Simulation summary

Task: estimate the PET-OMAD-S (machine-learned potential) result for ScPt [R-3m].
Answer: mean linear expansion coefficient α at 300 K 14.83 10⁻⁶/K, mean Gruneisen parameter ⟨γ⟩ (300 K) 2.666, C_p at 300 K 49.42 J/(mol K) and S(298.15 K) 85.90 J/(mol K)

Q: What does DFT-PBEsol give for Rh4Al3Zn [Im-3m]?
A: The mean linear expansion coefficient α at 300 K is 8.667 10⁻⁶/K, the mean Gruneisen parameter ⟨γ⟩ (300 K) is 1.920, the C_p at 300 K is 183.60 J/(mol K) and the S(298.15 K) is 209.68 J/(mol K).

Task: estimate the DFT-PBEsol result for Sn3WO8 [Immm].
Answer: mean linear expansion coefficient α at 300 K 8.815 10⁻⁶/K, mean Gruneisen parameter ⟨γ⟩ (300 K) 1.540, C_p at 300 K 241.8 J/(mol K) and S(298.15 K) 242.2 J/(mol K)

Task: estimate the DFT-PBEsol result for Zr2CN [P4/mmm].
Answer: mean linear expansion coefficient α at 300 K 5.841 10⁻⁶/K, mean Gruneisen parameter ⟨γ⟩ (300 K) 1.705, C_p at 300 K 77.84 J/(mol K) and S(298.15 K) 69.36 J/(mol K)

Q: What does DFT-PBEsol give for ZnO [F-43m]?
A: The mean linear expansion coefficient α at 300 K is 3.446 10⁻⁶/K, the mean Gruneisen parameter ⟨γ⟩ (300 K) is 0.534, the C_p at 300 K is 40.24 J/(mol K) and the S(298.15 K) is 45.12 J/(mol K).
As measured, ZnO (P63mc) has a linear thermal expansion coefficient of 3 10⁻⁶/K (ceramic, 298 K, 0.5% porosity), a Grüneisen parameter of 0.81 and a heat capacity of 41 J/(mol K) (298 K). As measured, ZnO (hexagonal, P63mc) has a standard entropy of 44 J/(mol K).

Q: What does DFT-PBEsol give for TaV2B6 [R-3m]?
A: The mean linear expansion coefficient α at 300 K is 5.728 10⁻⁶/K, the mean Gruneisen parameter ⟨γ⟩ (300 K) is 1.614, the C_p at 300 K is 143.55 J/(mol K) and the S(298.15 K) is 112.14 J/(mol K).

Q: What does DFT-PBEsol give for Ta [Im-3m] (under 8 GPa)?
A: The mean linear expansion coefficient α at 300 K is 5.801 10⁻⁶/K, the mean Gruneisen parameter ⟨γ⟩ (300 K) is 1.695, the C_p at 300 K is 25.25 J/(mol K) and the S(298.15 K) is 39.60 J/(mol K).
When Ta (Im-3m) at ambient pressure is measured, the linear thermal expansion coefficient is 6.5 10⁻⁶/K (300 K, experiment column), the Grüneisen parameter is 1.8, the heat capacity is 25.3 J/(mol K) (293 K) and the standard entropy is 41.5 J/(mol K) (298 K).

Q: What does DFT-PBEsol give for ZrTiNi2Sn2 [P-4m2]?
A: The mean linear expansion coefficient α at 300 K is 8.381 10⁻⁶/K, the mean Gruneisen parameter ⟨γ⟩ (300 K) is 1.569, the C_p at 300 K is 141.06 J/(mol K) and the S(298.15 K) is 180.36 J/(mol K).